First-principles data

According to r²SCAN, the (100) surface of NaSrTa2O6 (Cmmm) (slab: large) has an E_ad of F using r²SCAN of -3.079 eV.
Experimentally, unstrained Bi1 N2 U2 (I4/mmm) has a volume of 19.37 Å³/atom (diffraction). According to GGA-PBEsol, Bi1 N2 U2 (I4/mmm, tetragonal) ((001) plane strained biaxially by +1.6%) has an average volume per atom of 18.6 Å³ per atom.
According to r2SCAN+rVV10 with HSE06 band edges, P-42_1m BaS3(001)/P4/nmm Ba2OTe(001) has an E_v(BaS3) - E_v(Ba2OTe) of -1.38 eV and an E_c(BaS3) - E_c(Ba2OTe) of -1.35 eV.
At the r²SCAN level, Nb1 Pt6 V1 (P4/mmm, tetragonal) shows a DOS(E_F) of 0.46 per eV per atom.
At the r2SCAN+rVV10 level, the (103) surface of Sr6Bi3O2 (I4/mmm) (ending in Bi over 2 Sr) shows a specific surface energy of 0.73 J m-2.
According to r2SCAN+rVV10, Cl5 Cu1 Rb1 Sb1 (C2/c, monoclinic) has a number of 4p electrons per rubidium atom in filled states of 6.0, a mean energy of the filled rubidium 4p states measured from the valence band edge of -10.62 eV, a number of 3d electrons per copper atom in filled states of 9.8, a mean energy of the filled copper 3d states measured from the valence band edge of -0.64 eV, a number of 5s electrons per antimony atom in filled states of 2.0 and a mean energy of the filled antimony 5s states measured from the valence band edge of -8.47 eV.
In experiments on TiH2 (I4/mmm), the formation enthalpy is -144.3 kJ/mol (298.15 K). According to r²SCAN, ε-TiH2 (I4/mmm, tetragonal) has a heat of formation of -0.54 eV/atom.
According to MACE-MPA-0 (machine-learned potential), K2 O4 P1 Tl1 (Imm2, orthorhombic) has a lowest ω_opt(Γ) (< 0 if imaginary) of 37.61 1/cm.
At the r²SCAN level, KHfS2F (P21/m) shows a V_zz(K) of -0.91 ×10²¹ V/m², a η of the EFG at K of 0.42, an abs(C_Q) for K of 1.33 MHz, a frequency of the uppermost K NQR line of 0.683 MHz, a V_zz(Hf) of -10.8 ×10²¹ V/m² and a η of the EFG at Hf of 0.25.
At the r²SCAN level, Al1 Sc1 Zn1 (P-6m2, hexagonal) shows a λ_dip (reflectance) of 430 nm and a reflectance at the local minimum of the reflection spectrum of 39 %.
At the r²SCAN level, O3-NaScO2 (R-3m, rhombohedral) (at a temperature of 300 K) shows a median group velocity of heat-carrying phonons along the direction of lowest thermal conductivity of 3.3 km/s and a median phonon scattering time for heat-carrying modes in the direction of poorest heat conduction of 7.1 ps.
At the r²SCAN level, Ba3 Mg1 Sr1 (C2/m, monoclinic) shows an average partial charge on barium by Bader partitioning of 0.62 e, an average partial charge on strontium by Bader partitioning of -0.35 e and an average partial charge on magnesium by Bader partitioning of -1.51 e.
At the r2SCAN+rVV10 level, P-3c1 Mg4Ta2O9(0001) covered by Pm-3m LaPd3(111) (remark: this method failed a lab check: work of separation) shows a work of interfacial separation of 1.24 J m-2.
According to r2SCAN+rVV10, Bi8 Te9 (R-3m, rhombohedral) has a DOS(E_F) of 0.014 per eV per atom.
According to GGA-PBEsol, Mn4Ru8SbAs3 (Pm-3m) (-0.75% uniaxial strain along [001]) has an average volume per atom of 13.5 Å³ per atom.
At the r²SCAN level, Ni2 Ti3 Zn3 (P-62m, hexagonal) shows a rigidity modulus of 57.0 GPa, a tensile modulus of 150 GPa, a negative ratio of transverse to axial strain of 0.32, a calculated density of 6.65 g/cm^3, a K of 136 GPa and a universal anisotropy of 0.07.